## Pb6SSeTe4 (Cm, No. 8), (100) in-plane biaxial strain of -3%, no out-of-plane cell relaxation
HSE06 results
⟨dNN⟩: 3.050 Å
minimum distance from Se to its nearest neighbors: 2.997 Å
d_max from Se to its first coordination shell: 3.224 Å

## CuScZrSe4 (Imma, No. 74)
r2SCAN results
vibrational Helmholtz free energy at 50 K: 27 meV per atom
vibrational Helmholtz free energy at 100 K: 23 meV per atom
vibrational Helmholtz free energy at 200 K: 2 meV per atom
vibrational Helmholtz free energy at 298 K: -30 meV per atom
vibrational Helmholtz free energy at 600 K: -171 meV per atom
vibrational Helmholtz free energy at 1000 K: -419 meV per atom

## Ir2HfSn (P63/mmc)
r2SCAN results
minimum Ir–Sn interatomic distance: 2.66 Å
minimum Ir–Hf interatomic distance: 2.86 Å

## EuLu2O4 (Pnma)
r2SCAN results
elongation of the Wulff shape: 1.09
degree of flatness of the equilibrium particle shape: 1.07
surface area fraction of the dominant form on the equilibrium crystal shape: 27 %
weighted surface energy γ̄ (Wulff shape): 1.255 J m⁻²
formation energy of a 5 nm nanoparticle: -3.483 eV per atom

## CdIn2GeN4 (Pmn21, No. 31)
HSE06 results
calculated band gap: 1.40 eV

## TiSnO3 (I4/m), O vacancy, site 8h at 0.05 0.76 0
DD-RSH-CAM results
remark: further charges may be stable; By its imaginary polar vibration the perfect crystal would distort at 0 K, and these numbers are for the undistorted form
donor level (1+/0) above Ev: 2.75 eV

## NbMo2 (I4/mmm), (110) surface, 11.2 Å film
r2SCAN results
⟨dNN⟩: 2.683 Å
z_max − z_min of the slab's atomic positions: 9.045 Å
shortest interatomic distance d_min: 2.626 Å

## S (R-3m), at 1.5 GPa
r2SCAN+D3(BJ) results
volume: 20.2 Å³/atom
observed: S (Fddd) at ambient pressure: volume 25.32 Å³/atom (diffraction)